1. Tl2MgSnTe4 (I-42m), element: Tl: PBEsol, harmonic, at constant volume harmonic heat capacity at 298 K by PBEsol 195.2 J/(mol K)
2. tin ruthenium selenide (SnRuSe) (Pmn2$_{1}$), element: Sn: a learned potential, harmonic, at constant volume, on a structure that the potential relaxed and DFT didn't harmonic heat capacity at 298 K by a learned potential 69.6 J/(mol K)
3. Co$_{3}$(PO$_{4}$)$_{2}$(OH)$_{2}$ (P$\bar{1}$): PET-OMat, harmonic, on a structure that the potential relaxed and DFT didn't ratio of the lowest phonon gap's upper edge to its lower (1 if there is no gap) by a learned potential 1.39, zero-point energy by a learned potential 113.4 meV per atom, vibrational entropy at 298 K by a learned potential 231 J/(mol K)
4. Li-Mg-In compound Li$_{2}$MgIn (Fm$\bar{3}$m): DFT (PBEsol) lowest optical phonon at the zone centre (negative if imaginary) 147.3 cm⁻¹, mean linear thermal expansion coefficient at 300 K 31.39 10⁻⁶/K, mean Grüneisen parameter at 300 K 1.524, heat capacity at constant pressure at 300 K 93.76 J/(mol K), entropy at 298.15 K 119.40 J/(mol K)
5. NaZnAs (P4/nmm): PET-OMAD-S (machine-learned potential) mean linear thermal expansion coefficient at 300 K 25.45 10⁻⁶/K, mean Grüneisen parameter at 300 K 1.500, heat capacity at constant pressure at 300 K 74.37 J/(mol K), entropy at 298.15 K 111.84 J/(mol K)
6. InTe (Fm-3m), at 1.5 GPa: DFT (PBEsol) mean linear thermal expansion coefficient at 300 K 16.79 10⁻⁶/K, mean Grüneisen parameter at 300 K 1.939, heat capacity at constant pressure at 300 K 51.18 J/(mol K), entropy at 298.15 K 97.20 J/(mol K) [experiment: InTe (I4/mcm) at ambient pressure: heat capacity 50.68 J/(mol K) (298.15 K, adiabatic calorimetry), standard entropy 102 J/(mol K) (298.15 K, adiabatic calorimetry)]
7. Ba$_{2}$B$_{7}$O$_{8}$N$_{3}$ (C2): PET-MAD, harmonic (on a structure that the potential relaxed and DFT didn't) ratio of the lowest phonon gap's upper edge to its lower (1 if there is no gap) by a learned potential 1.03, zero-point energy by a learned potential 116.1 meV per atom, vibrational entropy at 298 K by a learned potential 308 J/(mol K), harmonic heat capacity at 298 K by a learned potential 276 J/(mol K)
8. layered LiRhO$_{2}$: PET-OMAD-S (machine-learned potential) entropy at 298.15 K 69.88 J/(mol K)
9. lutetium titanium hydride (Lu$_{3}$TiH$_{8}$) (Pm$\bar{3}$m): PET-OMAD-S (machine-learned potential) mean linear thermal expansion coefficient at 300 K 7.811 10⁻⁶/K, mean Grüneisen parameter at 300 K 1.902, heat capacity at constant pressure at 300 K 131.3 J/(mol K), entropy at 298.15 K 156.7 J/(mol K)
10. Al-Rh compound AlRh (R$\bar{3}$m): PET-OMAD-S (machine-learned potential) mean linear thermal expansion coefficient at 300 K 9.530 10⁻⁶/K, mean Grüneisen parameter at 300 K 1.921, heat capacity at constant pressure at 300 K 45.40 J/(mol K), entropy at 298.15 K 51.30 J/(mol K)
11. BaAgTeF (P4/nmm): PET-OMAD-S (machine-learned potential) lowest optical phonon at the zone centre (negative if imaginary) 33.96 cm⁻¹, mean linear thermal expansion coefficient at 300 K 25.34 10⁻⁶/K, mean Grüneisen parameter at 300 K 1.946, heat capacity at constant pressure at 300 K 100.96 J/(mol K), entropy at 298.15 K 177.52 J/(mol K)
12. calcium praseodymium cobalt oxide (CaPrCo$_{2}$O$_{6}$) (R32): PBEsol, harmonic ratio of the lowest phonon gap's upper edge to its lower (1 if there is no gap) by PBEsol 1, zero-point energy by PBEsol 56.3 meV per atom, vibrational entropy at 298 K by PBEsol 221 J/(mol K)
13. Li-Y compound Li$_{8}$Y (I4/mmm), element: Y: a learned potential, harmonic, on a structure that the potential relaxed and DFT didn't ratio of the lowest phonon gap's upper edge to its lower (1 if there is no gap) by a learned potential 1, zero-point energy by a learned potential 38.0 meV per atom, vibrational entropy at 298 K by a learned potential 265.5 J/(mol K), mean frequency of Y's vibrations by a learned potential 87 cm⁻¹
14. NbAs2 (C2/m): DFT (PBEsol) mean linear thermal expansion coefficient at 300 K 6.872 10⁻⁶/K, mean Grüneisen parameter at 300 K 1.318, heat capacity at constant pressure at 300 K 69.72 J/(mol K), entropy at 298.15 K 85.50 J/(mol K)
15. zinc-blende InAs (F$\bar{4}$3m): PET-OMAD-S (machine-learned potential) mean linear thermal expansion coefficient at 300 K 5.853 10⁻⁶/K, mean Grüneisen parameter at 300 K 0.676, heat capacity at constant pressure at 300 K 47.78 J/(mol K), entropy at 298.15 K 78.60 J/(mol K) [experiment: linear thermal expansion coefficient 5.3 10⁻⁶/K (298 K), Grüneisen parameter 0.57 (high-temperature value, thermal expansion), heat capacity 47.8 J/(mol K) (single crystal, 298 K), standard entropy 75.7 J/(mol K) (single crystal, 298 K)]
16. α-Zr (P63/mmc): DFT (PBEsol) lowest optical phonon at the zone centre (negative if imaginary) 69.35 cm⁻¹, mean linear thermal expansion coefficient at 300 K 5.400 10⁻⁶/K, mean Grüneisen parameter at 300 K 0.868, heat capacity at constant pressure at 300 K 25.00 J/(mol K), entropy at 298.15 K 40.92 J/(mol K) [experiment: linear thermal expansion coefficient 5.89 10⁻⁶/K (hexagonal), Grüneisen parameter 0.771, heat capacity 25.4 J/(mol K) (298.15 K, evaluated compilation), standard entropy 38.97 J/(mol K) (298 K)]
17. calcium tin tungsten oxide (Ca$_{4}$SnW$_{2}$O$_{12}$) (R$\bar{3}$): a learned potential, harmonic, at constant volume, on a structure that the potential relaxed and DFT didn't harmonic heat capacity at 298 K by a learned potential 363 J/(mol K)
18. CaB2O4 (C2/c): PBEsol, quasi-harmonic to first order, at constant pressure heat capacity at constant pressure at 300 K by PBEsol 107.1 J/(mol K) [experiment: CaB2O4 (Pbcn): heat capacity 103.9 J/(mol K) (298 K)]
19. antiperovskite Sc$_{3}$InN: PBEsol, harmonic ratio of the lowest phonon gap's upper edge to its lower (1 if there is no gap) by PBEsol 1.26, zero-point energy by PBEsol 46.4 meV per atom, vibrational entropy at 298 K by PBEsol 126.5 J/(mol K)
20. CuAu-ordered Ga$_{0.5}$In$_{0.5}$Sb (P$\bar{4}$m2): PET-OMAD-S (machine-learned potential) lowest optical phonon at the zone centre (negative if imaginary) 44.15 cm⁻¹, mean linear thermal expansion coefficient at 300 K 2.023 10⁻⁶/K, mean Grüneisen parameter at 300 K 0.206, heat capacity at constant pressure at 300 K 48.10 J/(mol K), entropy at 298.15 K 84.18 J/(mol K)
21. copper beryllium tin telluride (Cu$_{2}$BeSnTe$_{4}$) (I$\bar{4}$2m): a learned potential, harmonic, on a structure that the potential relaxed and DFT didn't ratio of the lowest phonon gap's upper edge to its lower (1 if there is no gap) by a learned potential 2.09, zero-point energy by a learned potential 30.0 meV per atom, vibrational entropy at 298 K by a learned potential 304.0 J/(mol K)
22. gadolinium tantalum hydride (GdTa$_{3}$H$_{8}$) (Pm$\bar{3}$m), element: H: a learned potential, harmonic, on a structure that the potential relaxed and DFT didn't ratio of the lowest phonon gap's upper edge to its lower (1 if there is no gap) by a learned potential 5.63, zero-point energy by a learned potential 160.9 meV per atom, vibrational entropy at 298 K by a learned potential 170 J/(mol K), mean frequency of H's vibrations by a learned potential 1238 cm⁻¹, root-mean-square displacement of H along one axis at 298 K by a learned potential 0.132 Å
23. lanthanum boride (LaB$_{6}$) (Pm$\bar{3}$m): PBEsol, quasi-harmonic to first order, at constant pressure heat capacity at constant pressure at 300 K by PBEsol 97.3 J/(mol K) [experiment: heat capacity 96.9 J/(mol K) (298.15 K)]
24. ordered AlAs$_{0.75}$P$_{0.25}$ (P$\bar{4}$3m): DFT (PBEsol) mean linear thermal expansion coefficient at 300 K 3.677 10⁻⁶/K, mean Grüneisen parameter at 300 K 0.517, heat capacity at constant pressure at 300 K 43.54 J/(mol K), entropy at 298.15 K 52.08 J/(mol K), birefringence (extraordinary less ordinary index) 0.000